Simulation summary

TaP4 (space group C2/c); HSE06; computed bandgap energy 0.00 eV
tetragonal Ba2IrO4 (space group No. 139), uniaxial strain ∥ [110]: -1.5%; PBEsol; computed bandgap energy 0.00 eV; vs measured: Ba2IrO4 (I4/mmm): band gap 0.11 eV (film, 295 K, optical absorption edge)
ilmenite-type ZnSnO3 (space group R-3), +1% uniaxial strain along [0001]; PBE0@PBE; computed bandgap energy 4.03 eV; vs measured: unstrained ZnSnO3 (R-3): optical gap 3.7 eV (at an unstated temperature, by optical absorption)
monoclinic CeSe6Tl2U2 (space group No. 12); HSE06; computed bandgap energy 0.33 eV
hexagonal close-packed Mg, (0001) plane strained biaxially by +1%; LDA; computed bandgap energy 0.00 eV; vs measured: unstrained Mg (P63/mmc): band gap 0 eV (a metal, no gap)
tetragonal Br6InNaRb2 (space group No. 87); r²SCAN+rVV10; computed bandgap energy 2.87 eV
tetragonal Al2InN4Sc (space group No. 115), +2.4% biaxial strain in (001), no Poisson relaxation; HSEsol; computed bandgap energy 2.81 eV
CuIn3 (space group P63/mmc); PBEsol; computed bandgap energy 0.00 eV